{"formula": "KNaTiO3", "sg": "C2/c", "xc": "r2SCAN+rVV10", "calculated direct gap E_g^dir [eV]": 4.19}
{"formula": "monoclinic Ca2P3I", "sg": "C2/c", "xc": "r2SCANh", "calculated direct gap E_g^dir [eV]": 1.92, "D_calc [g/cc]": 2.81}
{"formula": "tetragonal Na2MgSiS4", "sg": "I-4", "xc": "hybrid DFT (HSE06)", "calculated direct gap E_g^dir [eV]": 4.69}
{"formula": "SrCr2O7", "sg": "P42/nmc", "xc": "hybrid DFT (HSE06)", "calculated direct gap E_g^dir [eV]": 3.95}
{"formula": "tetragonal SrSnN2", "sg": "I-42d", "xc": "hybrid DFT (HSE06)", "calculated direct gap E_g^dir [eV]": 2.18}
{"formula": "rhombohedral CaLa4ON4", "sg": "R3m", "xc": "r2SCAN+rVV10", "calculated direct gap E_g^dir [eV]": 1.16}
{"formula": "monoclinic Na5Ir2(HF2)F10", "sg": "C2", "xc": "DFT (r2SCAN)", "calculated direct gap E_g^dir [eV]": 2.01}
{"formula": "tetragonal lanthanum oxytelluride (La2O2Te)", "sg": "I4/mmm", "xc": "hybrid DFT (HSE06)", "calculated direct gap E_g^dir [eV]": 3.06}
{"formula": "rhombohedral Cs4ZnP2", "sg": "R-3m", "xc": "hybrid DFT (HSE06)", "calculated direct gap E_g^dir [eV]": 1.95}
{"formula": "orthorhombic calcium chloride (CaCl2)", "sg": "Cmmm", "xc": "hybrid DFT (HSE06)", "calculated direct gap E_g^dir [eV]": 6.16, "D_calc [g/cc]": 2.04, "energy above the convex hull of competing phases [meV/atom]": 73, "experimental value": "CaCl2 (Pnnm): band gap = 10.5 eV (single crystal, XPS and quantum yield); CaCl2 (hydrophilite, Pnnm): density = 2.175 g/cm³ (X-ray)"}
{"formula": "half-Heusler LiCdAs", "sg": "F-43m", "xc": "hybrid DFT (HSE06)", "calculated direct gap E_g^dir [eV]": 0.74}
{"formula": "orthorhombic RbTaB2O6", "sg": "Pmn2_1", "xc": "hybrid DFT (HSE06)", "calculated direct gap E_g^dir [eV]": 5.46}
{"formula": "trigonal Li2PtN2", "sg": "P-3m1", "xc": "hybrid DFT (HSE06)", "calculated direct gap E_g^dir [eV]": 2.70}
{"formula": "monoclinic AlSb2S4Cl", "sg": "C2/m", "xc": "hybrid DFT (HSE06)", "calculated direct gap E_g^dir [eV]": 2.13, "calculated band gap in the presence of spin-orbit coupling [eV]": 1.99}
{"formula": "monoclinic Sr3Os2Tc2O12", "sg": "Pm", "xc": "DFT (r2SCAN)", "calculated direct gap E_g^dir [eV]": 0.87}
{"formula": "NbSBr", "sg": "R3m", "xc": "DFT (r2SCAN)", "calculated direct gap E_g^dir [eV]": 0.59}
{"formula": "orthorhombic ScTiO2(AsO4)", "sg": "Pna2_1", "xc": "DFT (r2SCAN)", "calculated direct gap E_g^dir [eV]": 3.69}
{"formula": "orthorhombic PdCrO4", "sg": "Cmcm", "xc": "hybrid DFT (HSE06)", "calculated direct gap E_g^dir [eV]": 2.13}
{"formula": "orthorhombic BaYCuSe3", "sg": "Cmcm", "xc": "DFT (PBE)", "calculated direct gap E_g^dir [eV]": 1.22}
{"formula": "rhombohedral Cd2Mn3O8", "sg": "R-3m", "xc": "hybrid DFT (HSE06)", "calculated direct gap E_g^dir [eV]": 3.11}
{"formula": "monoclinic CuNiF5", "sg": "C2/c", "xc": "r2SCAN+U", "calculated direct gap E_g^dir [eV]": 1.47}
{"formula": "monoclinic NaAuHfTe3", "sg": "P2_1/m", "xc": "DFT (r2SCAN)", "calculated direct gap E_g^dir [eV]": 0.26}
{"formula": "MnVO3F3", "sg": "R3", "xc": "DFT (PBEsol)", "calculated direct gap E_g^dir [eV]": 1.15}
{"formula": "Mg4ScPS4", "sg": "Cm", "xc": "hybrid DFT (HSE06)", "calculated direct gap E_g^dir [eV]": 1.09, "D_calc [g/cc]": 2.79, "energy above the convex hull of competing phases [meV/atom]": 35}
{"formula": "fergusonite YNbO4", "sg": "C2/c", "xc": "hybrid DFT (HSE06)", "calculated direct gap E_g^dir [eV]": 5.38, "experimental value": "optical gap = 4.4 eV (at an unstated temperature, from Tauc plots of transmittance, on a single crystal)"}
{"formula": "monoclinic Sr3Sm2Zr4F28", "sg": "P2_1/c", "xc": "PBE0", "remark": "4f levels left out", "calculated direct gap E_g^dir [eV]": 9.03}
{"formula": "orthorhombic PtSnSe", "sg": "Pca2_1", "xc": "hybrid DFT (HSE06)", "calculated direct gap E_g^dir [eV]": 0.90}
{"formula": "rhombohedral AlCrO3", "sg": "R3c", "xc": "r2SCAN+U", "calculated direct gap E_g^dir [eV]": 3.27}
{"formula": "monoclinic RbBeAs", "sg": "C2/m", "xc": "hybrid DFT (HSE06)", "calculated direct gap E_g^dir [eV]": 2.14, "D_calc [g/cc]": 3.51, "energy above the convex hull of competing phases [meV/atom]": -104}
{"formula": "tetragonal BaAg2SiSe4", "sg": "I-42m", "xc": "hybrid DFT (HSE06)", "calculated direct gap E_g^dir [eV]": 1.84}
{"formula": "cubic Cs2NaTlF6", "sg": "Fm-3m", "xc": "hybrid DFT (HSE06)", "calculated direct gap E_g^dir [eV]": 5.70, "calculated band gap in the presence of spin-orbit coupling [eV]": 5.68, "D_calc [g/cc]": 5.39, "energy above the convex hull of competing phases [meV/atom]": -28}
{"formula": "tetragonal PdO", "sg": "P42/mmc", "xc": "hybrid DFT (HSE06)", "calculated direct gap E_g^dir [eV]": 0.91, "experimental value": "optical gap = 0.6 eV (298 K, diffuse reflectance)"}